First-principles data

RbBCl3 (space group No. 58); r2SCAN+rVV10; average volume per atom: 24 Å3/atom
Mn2FeGa (space group No. 216), (001) biaxial strain, ε = -1%; DFT (PBEsol) (remark: doubtful); magnetization M: 0.3 μ_B/atom [observed: unstrained Mn2FeGa (tetragonal Heusler (D0_22-type), I4/mmm): saturation moment per atom 0.1775 μB (5 K, magnetometry)]
Cs2Sb2SeTe3 (space group No. 1); r2SCAN meta-GGA; lowest q = 0 optical phonon frequency ν_opt (minus sign if imaginary): 21.18 1/cm; average ε∞: 5.905; zero-frequency electronic refractive index (directional average): 2.430
Li2O (space group Fm-3m); rev-vdW-DF2; incompressibility: 82 GPa [observed: bulk modulus 90 GPa (anti-fluorite)]
Rb2AgPbF6 (space group No. 225); r2SCAN meta-GGA; average Bader volume per Rb atom: 27.6 Å^3; average Bader volume per Ag atom: 16.2 Å^3; average Bader volume per Pb atom: 18.1 Å^3; average Bader volume per F atom: 16.6 Å^3
Na2CoGa2O6 (space group C2/m); HSE06 hybrid DFT; calculated minimum direct band gap: 3.11 eV
SrCaC2O6 (space group No. 148); HSE06 hybrid DFT; average volume per atom: 13 Å3/atom [observed: SrCaC2O6 (Pmc21): volume 12.24 Å³/atom (diffraction)]
YPd5Al2 (space group No. 139); r2SCAN meta-GGA; Im ε_inter at ħω = 0.5 eV: 41; Im ε_inter at ħω = 0.75 eV: 23; Im ε_inter at ħω = 1 eV: 23; Im ε_inter at ħω = 1.25 eV: 23; Im ε_inter at ħω = 1.5 eV: 31; Im ε_inter at ħω = 2 eV: 15
β-Al1.5Ga0.5O3/β-Al0.25Ga1.75O3 on β-Al0.25Ga1.75O3(010); a dielectric-dependent hybrid + spin-orbit coupling; barrier height for electrons going from β-Al1.5Ga0.5O3 to β-Al0.25Ga1.75O3: -1.218 eV; calculated energy gap of β-Al1.5Ga0.5O3: 6.705 eV; calculated energy gap of β-Al0.25Ga1.75O3: 5.310 eV
Ti7MoN8 (space group No. 160); linear response in r2SCAN; electron-phonon coupling constant λ: 0.89
Zr2AuZn (space group No. 139); r2SCAN meta-GGA; elastic tensor component C11: 143 GPa; elastic tensor component C12: 82.2 GPa; elastic tensor component C13: 109 GPa; elastic tensor component C33: 181 GPa; elastic tensor component C44: 73.0 GPa; elastic tensor component C66: 8.1 GPa
CdIn4P4Se (space group No. 160), Se vacancy; DD-RSH-CAM; transition level ε(2+/0) measured from the VBM: 0.52 eV; transition level ε(2+/0) measured down from the CBM: 0.82 eV
Sc6Ge2SiS3 (space group No. 12); r2SCAN meta-GGA; incompressibility: 86 GPa
TiCo2/3C-SiC(001) Schottky contact; r2SCAN with HSE06 band edges (remark: this method failed its lab check); φBn: 0.65 eV; φBp: 1.57 eV
Y6SnS5 (space group No. 12); HSE06 hybrid DFT; calculated E_gap: 0.0 eV
BaSnSi3O9 (space group P-6c2), O vacancy, site 6k at 0.42 0.28 0.25; r2SCAN with HSE06 band edges (remark: further charges may be stable); emission FWHM at room temperature for electron capture in charge state +2: 0.82 eV
Ba2Ag2SeS2 (space group No. 12); r2SCAN+rVV10 and r2SCAN; Fröhlich α (electrons): 1.01; electron-polaron binding energy Eb: 27 meV; effective mass of the electron polaron: 0.38 m_e; Frohlich coupling strength for holes: 1.71; polaronic binding energy of a hole: 46 meV; m_pol (holes): 1.2 m_e
SrCoO6Br (space group P312), -0.5% uniaxial strain along [0001]; HSE06 hybrid DFT; calculated E_gap: 2.9 eV
amorphous Si0.94Ti0.06O1.607N0.262; HSE06 hybrid DFT (remark: a learned potential made the glass); calculated band gap (tail states included): 4.085 eV
K6FeCl8 (space group No. 71); HSE06 hybrid DFT; calculated minimum direct band gap: 3.92 eV
Ta3PoI7 (space group No. 156); r2SCAN+rVV10 shifted to the HSE06 gap; long-wavelength refractive index: 2.91; ion-clamped dielectric constant: 8.45; 589 nm refractive index: 3.11; long-wavelength birefringence: 0.198; birefringence (λ = 589 nm): 0.129; direct absorption onset at α = 1 μm⁻¹: 1.18 eV
Sr2ErMoO6 (space group No. 14); r2SCAN+U; shear modulus of elasticity: 72.1 GPa; elastic modulus: 186 GPa; transverse contraction ratio: 0.29; density: 6.46 g/cm³; K: 149 GPa; universal anisotropy index A^U: 0.21
Y2Au2Ga (space group No. 65); r2SCAN meta-GGA; lowest q = 0 optical phonon frequency ν_opt (minus sign if imaginary): 62.28 1/cm
TiMo4 (space group No. 166), at the lattice parameters of CrMo4; r2SCAN meta-GGA; average DOS within approximately ±0.2 eV of the Fermi level: 0.490 states/eV per atom